Calculated properties

hexagonal LaY2Al6 (space group P6/mmm, #191)
functional: DFT (r2SCAN)
electronic DOS at the Fermi energy: 0.45 per eV per atom

monoclinic Ge(BF4)2 (space group C2/m, #12)
functional: r²SCAN+rVV10
Bader partial charge averaged over Ge sites: 1.65 e
Bader partial charge averaged over B sites: 2.52 e
Bader partial charge averaged over F sites: -0.84 e

tetragonal Mg2AgInSe4 (space group I-42m, #121)
functional: DFT (r2SCAN)
remark: without LO-TO splitting
maximum zone-center phonon frequency (no LO-TO splitting): 278 cm^-1

tetragonal HfFeCo2B (space group P4/mmm, #123)
functional: DFT (r2SCAN)
2p orbital population per B atom (occupied states): 2.8
B 2p-band center vs. E_F (occupied states): -4.94 eV

hexagonal Pm2RhSi3 (space group P6/mmm, #191), (10-11) surface
functional: DFT (r2SCAN)
surface energy per unit area: 1.50 J m-2

CaMg3Zn8 (space group P3m1)
functional: DFT (r2SCAN)
elastic tensor component C11: 119 GPa
elastic tensor component C12: 51.8 GPa
elastic tensor component C13: 33.9 GPa
elastic tensor component C33: 138 GPa
elastic tensor component C44: 33.7 GPa
elastic tensor component C14: -2.0 GPa

orthorhombic YBO3 (space group Pnma, #62)
functional: DFT (r2SCAN)
ΔE_hull: 44 meV/atom
cohesive energy (E_coh): 7.10 eV per atom
density: 4.09 g/cm³

monoclinic Sn7W8TcO32 (space group C2, #5)
functional: DFT (r2SCAN)
density: 7.35 g/cm³
energy relative to the most stable decomposition products: 57 meV/atom
cohesive energy (E_coh): 5.80 eV per atom

orthorhombic V3Fe2Pt3 (space group Immm, #71)
functional: r²SCAN + spin-orbit coupling
magnetic anisotropy constant K: 3.19 MJ/m³
magnetic hardness parameter κ: 5.07
upper bound on (BH)_max: 31 kJ/m³
magnetic polarization J (spin only): 0.39 T

orthorhombic LaAgZn2 (space group Cmcm, #63)
functional: DFT (r2SCAN)
color coordinate L*: 83
a* (CIELAB colour): -2
CIELAB b*: 8
chroma C*: 8

Ca3Cu2Zn2Sb4 (space group P-3m1)
functional: DFT (r2SCAN)
mean atomic volume: 24.3 Å^3/atom

tetragonal W5AuBi (space group P4mm, #99)
functional: DFT (r2SCAN)
density: 16.91 g/cm³
energy relative to the most stable decomposition products: 47 meV/atom
DOS at the Fermi level: 0.40 per eV per atom

MgGaAl (space group I4mm)
functional: hybrid DFT (HSE06)
remark: without LO-TO splitting
maximum zone-center phonon frequency (no LO-TO splitting): 254 cm^-1

monoclinic BaCO3, at a temperature of 300 K
functional: DFT (r2SCAN)
wavenumber below which modes carry 50% of the heat in a polycrystal with 100 nm grains: 56 cm^-1

tetragonal Ac2HgO2 (space group I4/mmm, #139)
functional: r²SCAN+rVV10
Fermi-level DOS including spin-orbit effects: 0.35 per eV per atom

α-CsCl
functional: r²SCAN0
formation energy from the elements: -2.27 eV per atom
measured: formation enthalpy -443.1 kJ/mol (298.15 K, evaluated thermochemical data)

tetragonal Ba(PF6)2 (space group P-4m2, #115)
functional: r²SCAN+rVV10 and r²SCAN
Fröhlich polaron constant α of conduction electrons: 4.99
polaron binding energy for electrons: 196 meV
effective mass of the electron polaron: 2.5 m_0
average ħω_LO: 37 meV

monoclinic CoV2Se4 (space group C2/m, #12), (20-1) surface, Se-terminated, with VSe beneath
functional: DFT (r2SCAN)
surface energy per unit area: 0.36 J m-2

trigonal ZrPd2O6 (space group P-31m, #162), [1-100] axis strained uniaxially by -0.5%
functional: DFT (r2SCAN)
softest optical mode frequency at q = 0 (negative if unstable): 196.9 cm^-1
average high-frequency dielectric constant: 8.704
zero-frequency electronic refractive index (directional average): 2.950

Y2PdCu (space group P4/mmm)
functional: DFT (r2SCAN)
color coordinate L*: 72
a* (CIELAB colour): 4
CIELAB b*: 13
chroma C*: 14

LiNbO3-type ZnSnO3, lithium on the zinc site (Li_Zn)
functional: DD-RSH-CAM
donor level (0/+) above E_v: 1.61 eV
donor level (0/+) below E_c: 2.76 eV
acceptor level (-/0) above E_v: 1.78 eV
acceptor level (-/0) below E_c: 2.59 eV

cubic Ba2BiPtO6 (space group Fm-3m, #225)
functional: DFT (r2SCAN)
5d orbital population per Pt atom (occupied states): 7.6
Pt 5d-band center vs. E_F (occupied states): -3.64 eV
2p orbital population per O atom (occupied states): 5.1
O 2p-band center vs. E_F (occupied states): -2.73 eV

Rh(001) on an orthorhombic perovskite-structured YAlO3(100) substrate
functional: r²SCAN+rVV10 with HSE06 band edges
Φ_Bn: 3.71 eV

trigonal HfAl4C4 (space group P-3m1, #164)
functional: DFT (r2SCAN)
TCR at room temperature: 0.47 % per K
resistivity ρ at T = 77 K: 10 micro-ohm cm
ρ_wire (8 nm, 300 K, best of three axes): 110 micro-ohm cm
electronic mean free path λ at room temperature weighted by contribution to the current: 6.4 nm
Drude relaxation time at room temperature: 15 fs
κ_e (Wiedemann–Franz, 300 K): 6.7 W/(m·K)